With r2SCAN+rVV10, we obtain for C20H18I2N2O6Pd (P-1) a distance to the convex hull of 264 meV per atom, a cohesive energy (E_coh) of 4.93 eV/atom, a ρ of 2.17 g/cm^3 and a ΔH_f (incl. SOC) of -0.229 eV/atom.
With r2SCAN+rVV10, we obtain for AuBaNSr (Cmcm) a distance to the convex hull of 0.0 meV per atom, a cohesive energy (E_coh) of 3.96 eV/atom, a ρ of 7.26 g/cm^3 and a ΔH_f (incl. SOC) of -0.743 eV/atom.
With r2SCAN, we obtain for SrTa2O6 (strontium metatantalate) (Pnma) a distance to the convex hull of 0.0 meV per atom, a cohesive energy (E_coh) of 7.16 eV/atom, a ρ of 7.64 g/cm^3 and a ΔH_f (incl. SOC) of -3.292 eV/atom.
Calculations on NdNbO4 (C2/c) with r2SCAN (remark: 4f levels left out) yield a distance to the convex hull of 0.0 meV per atom and a ρ of 6.22 g/cm^3.
Calculations on CsGdMgSe3 (Cmcm) with r2SCAN+rVV10 yield a distance to the convex hull of 14 meV per atom, a cohesive energy (E_coh) of 4.32 eV/atom and a ρ of 4.86 g/cm^3.
Calculations on Rb2AuSb (Cmcm) with r2SCAN+rVV10 yield a distance to the convex hull of 0.0 meV per atom, a cohesive energy (E_coh) of 2.64 eV/atom, a ρ of 5.56 g/cm^3 and a ΔH_f (incl. SOC) of -0.568 eV/atom.
Calculations on CsIn2TiCl6 (C2/m) with r2SCAN+U+rVV10 yield a distance to the convex hull of 45 meV per atom and a ρ of 3.29 g/cm^3.
With r2SCAN, we obtain for CaHgSiO4·H2O (Cc) a distance to the convex hull of 29 meV per atom, a cohesive energy (E_coh) of 4.61 eV/atom, a ρ of 4.93 g/cm^3 and a ΔH_f (incl. SOC) of -2.005 eV/atom.
Calculations on Hg2PdPuO6 (C2/m) with r2SCAN yield a distance to the convex hull of 103 meV per atom, a cohesive energy (E_coh) of 3.82 eV/atom and a ρ of 10.17 g/cm^3.
With r2SCAN+U, we obtain for Ba2CeO6W (P-1) (remark: One compound that might be among its lowest competing phases, Ce16O27 (from the Materials Project, space group P1, with 86 atoms in its primitive cell), went uncalculated, so the energy above the hull may be too low) a distance to the convex hull of 21 meV per atom.
With r2SCAN+U+rVV10, we obtain for C4F6MoO4 (P-1) a distance to the convex hull of 277 meV per atom and a ρ of 2.82 g/cm^3.
Calculations on AgS2Sc (R3m) with r2SCAN yield a distance to the convex hull of 39 meV per atom, a cohesive energy (E_coh) of 4.59 eV/atom and a ρ of 4.61 g/cm^3.
With r2SCAN+rVV10, we obtain for Br2Ce2NS (Pmc21) a distance to the convex hull of 112 meV per atom, a cohesive energy (E_coh) of 5.30 eV/atom and a ρ of 5.30 g/cm^3.
With r2SCAN+U, we obtain for Fe3O14P4 (P1) a distance to the convex hull of 70 meV per atom and a ρ of 3.10 g/cm^3.
Calculations on C2NaO6Tm (C2/c) with r2SCAN (remark: 4f levels left out) yield a distance to the convex hull of 0.0 meV per atom and a ρ of 4.39 g/cm^3.
With r2SCAN, we obtain for HfLaO6Ta (P-31c) a distance to the convex hull of 49 meV per atom, a cohesive energy (E_coh) of 7.49 eV/atom, a ρ of 7.65 g/cm^3 and a ΔH_f (incl. SOC) of -3.564 eV/atom.
With r2SCAN+rVV10, we obtain for Rb2Te3Zr (C2/c) a distance to the convex hull of 10 meV per atom, a cohesive energy (E_coh) of 3.73 eV/atom, a ρ of 4.36 g/cm^3 and a ΔH_f (incl. SOC) of -1.203 eV/atom.
Calculations on Li4P2S6 (lithium hexathiohypodiphosphate) (P-3m1) with r2SCAN yield a distance to the convex hull of 0.0 meV per atom, a cohesive energy (E_coh) of 3.59 eV/atom and a ρ of 2.21 g/cm^3.
Calculations on CdDy2Te4 (Fd-3m) with r2SCAN+rVV10 (remark: 4f levels left out) yield a distance to the convex hull of 22 meV per atom, a ρ of 6.44 g/cm^3 and a ΔH_f (incl. SOC) of -1.306 eV/atom.
With r2SCAN+rVV10, we obtain for BaTe4Y2 (Cmcm) a distance to the convex hull of 28 meV per atom, a cohesive energy (E_coh) of 4.81 eV/atom, a ρ of 5.53 g/cm^3 and a ΔH_f (incl. SOC) of -1.813 eV/atom.
Calculations on GeHTe (P-1) with r2SCAN+rVV10 yield a distance to the convex hull of 63 meV per atom, a cohesive energy (E_coh) of 2.95 eV/atom, a ρ of 4.72 g/cm^3 and a ΔH_f (incl. SOC) of 0.020 eV/atom.
With r2SCAN, we obtain for BeCdO2 (Pna21) a distance to the convex hull of 90 meV per atom, a cohesive energy (E_coh) of 4.67 eV/atom and a ρ of 6.07 g/cm^3.
Calculations on Na3YU2Se6 (C2/m) with r2SCAN+rVV10 yield a distance to the convex hull of 6 meV per atom, a cohesive energy (E_coh) of 4.70 eV/atom, a ρ of 5.86 g/cm^3 and a ΔH_f (incl. SOC) of -1.680 eV/atom.
With r2SCAN+U, we obtain for Cs2Mg3VF12 (C2/m) a distance to the convex hull of 35 meV per atom and a ρ of 3.73 g/cm^3.